According to r²SCAN+rVV10, SbOF3 in P-1, No. 2 has a volume of 15.3 Å³/atom. According to r2SCAN meta-GGA, GaRuCoFe in F-43m, No. 216 has a volume of 12.5 Å³/atom. At the HISS level, SrBaNa2P2 in P-4m2, No. 115 shows a volume of 30.7 Å³/atom. At the r2SCAN meta-GGA level, SmCsO2 in P6_3/mmc, No. 194 shows a volume of 19.5 Å³/atom. Experiment gives SmCsO2 (P63/mmc) a volume of 19.49 Å³/atom (diffraction). According to TPSS, Co3PtN in Pm-3m has a volume of 10.8 Å³/atom. At the r2SCAN meta-GGA level, Co5HoP3 in Pnma, No. 62 shows a volume of 11.9 Å³/atom. According to DFT-LDA, AgGeSb in F-43m, No. 216 has a volume of 22.3 Å³/atom. According to DFT-LDA, HgAu2SiSe4 in I-42m, No. 121 has a volume of 24.4 Å³/atom.